GaGe$_{3}$Ir$_{4}$La$_{2}$ in P-4m2, #115 by SevenNet-0 (machine-learned potential) (remark: without LO-TO splitting) → highest Γ-point phonon frequency 235 cm⁻¹
CuGe(11-20) surface in P6$_{3}$/mmc, #194, film 11.3 angstroms in thickness by r2SCAN → average DOS within approximately ±0.2 eV of the Fermi level 0.369 states/eV per atom
BiSe$_{2}$ (bismuth diselenide) in C2/m, #12 by HSE06 → theoretical monolayer bandgap E$_{g}$ 1.80 eV
KLiYF5 in P21/c by r2SCAN → percentage change in lattice constant a for a volume change of 1% 0.30, percent change in lattice parameter b per 1% change in volume 0.41, percent change in lattice parameter c per 1% change in volume 0.36
Ag$_{3}$FS in R3, #146 by r2SCAN+SOC (remark: The undoped crystal's own electrons and holes change the coefficient by 10 μV/K or more up to 10¹⁸ per cm³ at 600 K and up to 10¹⁹ at 900 K, and the second set's often at heavier doping and lower temperature too. Those values, of which some even have their sign reversed, hang on the gap, and on giving electrons and holes the same relaxation time. r2SCAN usually makes a gap too narrow. HSE06 gives these bands a gap of 1.43 eV) → undoped Seebeck coefficient at 600 K in the density-of-states scattering model -551 μV K⁻¹, undoped Seebeck coefficient at 900 K in the density-of-states scattering model -366 μV K⁻¹
AsLa$_{2}$Pt$_{8}$ in Amm2, #38 by r2SCAN → density of states at the Fermi level with spin-orbit coupling 0.42 per eV per atom
monoclinic gallium(III) selenide, at the r2SCAN geometry by HSE06 → theoretical energy band gap 2.1 eV; vs lab value: band gap = 1.98 eV (β, 300 K, electrical)
Au$_{6}$Bi$_{5}$ in Cmmm, #65 by r2SCAN → imaginary part of the interband dielectric function at 3 eV 12, imaginary part of the interband dielectric function at 5 eV 4.8
KSm(SO$_{4}$)$_{2}$·H$_{2}$O in P2$_{1}$/c, #14 by r2SCAN → mean Bader atomic volume of potassium 20.1 Å³, mean Bader atomic volume of samarium 14.7 Å³, mean Bader atomic volume of hydrogen 2.2 Å³, mean Bader atomic volume of sulfur 3.4 Å³, mean Bader atomic volume of oxygen 15.6 Å³
C$_{4}$CdN$_{8}$Zn$_{3}$ in C2, #5 by HSE06 → theoretical energy band gap 3.5 eV
AgBaP in P6$_{3}$/mmc, #194, electrons by r2SCAN+SOC (remark: The undoped crystal's own electrons and holes change the coefficient by 10 μV/K or more up to 10¹⁹ per cm³ at 600 K and up to 10²⁰ at 900 K, and the second set's often at heavier doping and lower temperature too. Those values, of which some even have their sign reversed, hang on the gap, and on giving electrons and holes the same relaxation time. r2SCAN usually makes a gap too narrow. HSE06 gives these bands a gap of 0.74 eV) → thermopower S with 1e+18 carriers/cm³ at 600 K -78 μV K⁻¹, thermopower S with 1e+19 carriers/cm³ at 600 K -410 μV K⁻¹, thermopower S with 1e+20 carriers/cm³ at 600 K -247 μV K⁻¹, thermopower S with 1e+21 carriers/cm³ at 600 K -114 μV K⁻¹
GeNiSe$_{3}$ in C2/m, #12 by r2SCAN+rVV10 → V$_{zz}$(Ni) -11.4 ×10²¹ V/m², Ni quadrupolar asymmetry parameter η$_{Q}$ 0.07, magnitude of C$_{Q}$(Ni) 44.8 MHz, highest NQR transition frequency for Ni 22.4 MHz, V$_{zz}$(Ge) 0.20 ×10²¹ V/m², Ge quadrupolar asymmetry parameter η$_{Q}$ 0.25
BNi$_{4}$Yb in P6/mmm, #191 by HSE06 → average DOS within approximately ±0.4 eV of the Fermi level 0.610 states/eV per atom
SrHBr (strontium hydride bromide) in P4/nmm, #129 by r2SCAN → volume 22 Å3/atom; vs lab value: volume = 21.99 Å³/atom (diffraction)
sinoite (disilicon dinitride oxide), carbon-aluminum pair (C$_\text{N}$–Al$_\text{Si}$) by r2SCAN (remark: the host may rearrange around Al_Si–C_N(+2)) → metastable (2+/+) charge transition level above the VBM 0.48 eV
Ga$_{2}$GeTe in I-42d, #122 by r2SCAN+rVV10 → specific isochoric heat capacity c$_{v}$ at T = 298 K 0.278 kJ/(kg K)
YbHg (100) (Pm-3m)/SrMoO$_{4}$ (001) (I4$_{1}$/a) contact by r2SCAN+rVV10 with HSE06 band edges (remark: this method failed a lab check: a barrier's change between two metals on one substrate) → n-type barrier height 0.43 eV, p-type barrier height 4.76 eV
InScSe$_{3}$ in Cmc2$_{1}$, #36, electrons by HSE06+SOC → thermopower S with 1e+18 carriers/cm³ at 300 K -541 μV K⁻¹, thermopower S with 1e+19 carriers/cm³ at 300 K -343 μV K⁻¹, thermopower S with 1e+20 carriers/cm³ at 300 K -151 μV K⁻¹, thermopower S with 1e+21 carriers/cm³ at 300 K -23 μV K⁻¹
cubic elpasolite Cs$_{2}$F$_{6}$GdNa by r2SCAN → E above hull 0.0 meV/atom, cohesive energy per atom 4.72 eV/atom, mass density 4.96 g/cm³
CdHg$_{2}$S$_{3}$ in Cc, #9, cadmium vacancy migration, ion charge: 2, path: the easiest by r2SCAN+rVV10 on a learned potential's paths → migration barrier 0.71 eV
N$_{2}$PSnTi$_{4}$ in P-6m2, #187 by r2SCAN → imaginary part of the interband dielectric function at 3 eV 14, imaginary part of the interband dielectric function at 5 eV 8.9
Cu$_{2}$Sr$_{2}$Zn in Immm, #71 by r2SCAN → theoretical energy band gap 0.0 eV
Rb2O2 in Immm by r2SCAN → band gap pressure coefficient 80.7 meV/GPa, theoretical volume deformation potential of the band gap a$_{V}$ -2.38 eV, theoretical dE_g^dir/d ln V -2.70 eV, incompressibility K 29.4 GPa
Al$_{4}$AsSb$_{3}$ in R3m, #160 by HSE06 (remark: doubtful: it includes the strain energy of another functional's geometry) → formation energy from the elements -0.3 eV/atom